First-principles data

- tetragonal SrCa2NSb (No. 123): GGA-PBEsol direction-averaged CLTE at room temperature 12.99 ppm/K, Grüneisen γ(300 K) 1.405, constant-pressure heat capacity at room temperature 117.10 J/(mol K), entropy at 298.15 K 167.30 J/(mol K)
- trigonal Li2MgAu3 (No. 164), element: Au: a learned potential, harmonic, at constant volume, on a structure that the potential relaxed and DFT didn't harmonic phonon heat capacity at 298 K calculated with a machine-learned potential 135.0 J/(mol K)
- monoclinic Th2MoC2 (No. 12): PET-OMat, quasi-harmonic to first order, at constant pressure, on a structure that the potential relaxed and DFT didn't molar heat capacity C_p at room temperature using a machine-learning force field 107.5 J/(mol K)
- B20 CoSi (P213): GGA-PBEsol lowest zone-center optical phonon frequency (negative if imaginary) 202.4 cm-1, direction-averaged CLTE at room temperature 8.292 ppm/K, Grüneisen γ(300 K) 1.816, constant-pressure heat capacity at room temperature 42.68 J/(mol K), entropy at 298.15 K 40.20 J/(mol K) [experimental value: linear thermal expansion coefficient = 11.1 10⁻⁶/K (293 to 1073 K), heat capacity = 44.335 J/(mol K) (298.15 K), standard entropy = 42.7 J/(mol K) (298 K)]
- cubic LiRh2Sb (No. 225), element: Sb: r2SCAN, harmonic ratio of upper to lower edge energy of the lowest-energy phonon gap with the r2SCAN meta-GGA (taken as 1 if gapless) 1.81, DFT-r2SCAN zero point energy 39.2 meV per atom, vib. entropy (298 K, r2SCAN) 116.0 J/(mol K), harmonic heat capacity C_V at 298 K (r2SCAN) 90.0 J/(mol K), antimony phonon band centre ω_av (r2SCAN) 162 cm-1, one-dimensional root-mean-square displacement of antimony at 298 K from r2SCAN 0.063 Å
- tetragonal SrLa (No. 123): GGA-PBEsol direction-averaged CLTE at room temperature 11.19 ppm/K, Grüneisen γ(300 K) 0.653, constant-pressure heat capacity at room temperature 52.12 J/(mol K), entropy at 298.15 K 111.86 J/(mol K)
- tetragonal palladium monosulfide (PdS) (No. 131): GGA-PBE lowest zone-center optical phonon frequency (negative if imaginary) 108.0 cm-1, direction-averaged CLTE at room temperature 5.412 ppm/K, linear thermal expansion coefficient perpendicular to the c axis at room temperature 4.480 ppm/K, c-axis coefficient of thermal expansion (CTE) at room temperature 7.277 ppm/K, Grüneisen γ(300 K) 0.791, constant-pressure heat capacity at room temperature 44.50 J/(mol K) [experimental value: PdS (P42/m): heat capacity = 10.374 cal/(mol K) (298 K)]
- L21 ScNi2Sn: GGA-PBEsol lowest zone-center optical phonon frequency (negative if imaginary) 105.8 cm-1, direction-averaged CLTE at room temperature 13.92 ppm/K, Grüneisen γ(300 K) 2.213, constant-pressure heat capacity at room temperature 99.00 J/(mol K), entropy at 298.15 K 140.96 J/(mol K)
- PdPtGe2Se2 (P21): a learned potential, harmonic, on a structure that the potential relaxed and DFT didn't highest Γ-point phonon frequency without LO-TO splitting (machine-learning potential) 267 cm-1, lowest cell-doubling zone-boundary phonon frequency (MLIP, imaginary modes shown as negative) 61 cm-1, upper limit of the phonon spectrum predicted by an ML potential 278 cm-1, average vibrational frequency calculated with a machine-learned force field 184 cm-1, ZPE (MLIP) 34.2 meV per atom, harmonic lattice entropy at 298 K from ML force field phonons 183.6 J/(mol K)
- CdHgSe2 (R3m): GGA-PBEsol lowest zone-center optical phonon frequency (negative if imaginary) 25.75 cm-1, direction-averaged CLTE at room temperature 3.475 ppm/K, Grüneisen γ(300 K) 0.384, constant-pressure heat capacity at room temperature 96.80 J/(mol K), entropy at 298.15 K 185.64 J/(mol K)
- orthorhombic Fe4AlB4 (No. 71): PBEsol, quasi-harmonic to first order, at constant pressure, with the electrons' part, if any molar heat capacity C_p at room temperature using the PBEsol functional 168.3 J/(mol K)
- orthorhombic LaB2C4 (No. 51): PBEsol, quasi-harmonic to first order, at constant pressure, with the electrons' part, if any molar heat capacity C_p at room temperature using the PBEsol functional 89.6 J/(mol K)
- cubic CoRu3Al4 (No. 229): GGA-PBEsol direction-averaged CLTE at room temperature 8.123 ppm/K, Grüneisen γ(300 K) 1.772, constant-pressure heat capacity at room temperature 182.16 J/(mol K), entropy at 298.15 K 195.52 J/(mol K)
- hcp elemental lithium (Li): GGA-PBEsol entropy at 298.15 K 26.85 J/(mol K) [experimental value: Li (bcc (A2), Im-3m): standard entropy = 28.03 J/(mol K) (298 K)]
- hexagonal diamond elemental silicon (Si): GGA-PBE lowest zone-center optical phonon frequency (negative if imaginary) 102.1 cm-1, linear thermal expansion coefficient perpendicular to the c axis at room temperature 2.388 ppm/K, c-axis coefficient of thermal expansion (CTE) at room temperature 2.823 ppm/K, Grüneisen γ(300 K) 0.412, constant-pressure heat capacity at room temperature 20.10 J/(mol K), entropy at 298.15 K 19.70 J/(mol K) [experimental value: Si (Fd-3m): linear thermal expansion coefficient = 2.616 10⁻⁶/K (300 K, handbook value), Grüneisen parameter = 0.44 (298 K, heat capacity taken from Debye model, expansion and bulk modulus); Si (diamond, Fd-3m): standard entropy = 19 J/(mol K) (298 K); Si (phase not stated): linear thermal expansion coefficient = 2.6 10⁻⁶/K (thermally oxidized Si substrate); Si (α): heat capacity = 19.7 J/(mol K)]
- trigonal Ti5As6 (No. 162): a learned potential, harmonic, on a structure that the potential relaxed and DFT didn't upper edge divided by lower edge of the lowest-frequency gap in the phonon spectrum computed with a machine-learning force field (1 without a gap) 1, ZPE (MLIP) 35.7 meV per atom, harmonic lattice entropy at 298 K from ML force field phonons 328 J/(mol K)
- cubic YNi2In (No. 225): a learned potential, harmonic, on a structure that the potential relaxed and DFT didn't upper edge divided by lower edge of the lowest-frequency gap in the phonon spectrum computed with a machine-learning force field (1 without a gap) 1.18, ZPE (MLIP) 25.1 meV per atom, harmonic lattice entropy at 298 K from ML force field phonons 151.2 J/(mol K)
- tetragonal KCd4P3 (No. 123): PET-MAD, harmonic (on a structure that the potential relaxed and DFT didn't) upper edge divided by lower edge of the lowest-frequency gap in the phonon spectrum computed with a machine-learning force field (1 without a gap) 1, ZPE (MLIP) 24.8 meV per atom, harmonic lattice entropy at 298 K from ML force field phonons 336.8 J/(mol K), harmonic phonon heat capacity at 298 K calculated with a machine-learned potential 190.4 J/(mol K)
- Zn4TeSe3 (P-43m): GGA-PBEsol direction-averaged CLTE at room temperature 7.632 ppm/K, Grüneisen γ(300 K) 0.838, constant-pressure heat capacity at room temperature 191.28 J/(mol K), entropy at 298.15 K 300.40 J/(mol K), birefringence (n_e − n_o) 0.000
- delafossite copper(I) gallium oxide (CuGaO2) (No. 166), 15 GPa: GGA-PBEsol lowest zone-center optical phonon frequency (negative if imaginary) 125.7 cm-1, direction-averaged CLTE at room temperature 4.512 ppm/K, linear thermal expansion coefficient perpendicular to the c axis at room temperature 6.895 ppm/K, c-axis coefficient of thermal expansion (CTE) at room temperature -0.254 ppm/K, Grüneisen γ(300 K) 0.966, constant-pressure heat capacity at room temperature 74.44 J/(mol K)
- tetragonal NaPd2In (No. 139): a learned potential, harmonic, on a structure that the potential relaxed and DFT didn't upper edge divided by lower edge of the lowest-frequency gap in the phonon spectrum computed with a machine-learning force field (1 without a gap) 1.53, ZPE (MLIP) 27.1 meV per atom, harmonic lattice entropy at 298 K from ML force field phonons 149.2 J/(mol K)
- tetragonal CuAl3 (No. 139): GGA-PBEsol lowest zone-center optical phonon frequency (negative if imaginary) 119.1 cm-1, direction-averaged CLTE at room temperature 20.48 ppm/K, linear thermal expansion coefficient perpendicular to the c axis at room temperature 21.20 ppm/K, c-axis coefficient of thermal expansion (CTE) at room temperature 19.05 ppm/K, Grüneisen γ(300 K) 2.377, constant-pressure heat capacity at room temperature 96.56 J/(mol K)
- rock-salt muriate of potash (KCl): DFT-LDA direction-averaged CLTE at room temperature 29.43 ppm/K, Grüneisen γ(300 K) 1.519, constant-pressure heat capacity at room temperature 50.16 J/(mol K), entropy at 298.15 K 77.94 J/(mol K) [experimental value: linear thermal expansion coefficient = 41.6 10⁻⁶/K (298 to 573 K, thermomechanical analyser), Grüneisen parameter = 1.49 (NaCl structure, 298 K, thermodynamic), heat capacity = 51.3 J/(mol K) (298 K), standard entropy = 82.68 J/(mol K) (298 K)]
- B2 YZn: PET-OMAD-S (machine-learned potential) direction-averaged CLTE at room temperature 13.26 ppm/K, Grüneisen γ(300 K) 1.275, constant-pressure heat capacity at room temperature 49.36 J/(mol K), entropy at 298.15 K 84.90 J/(mol K)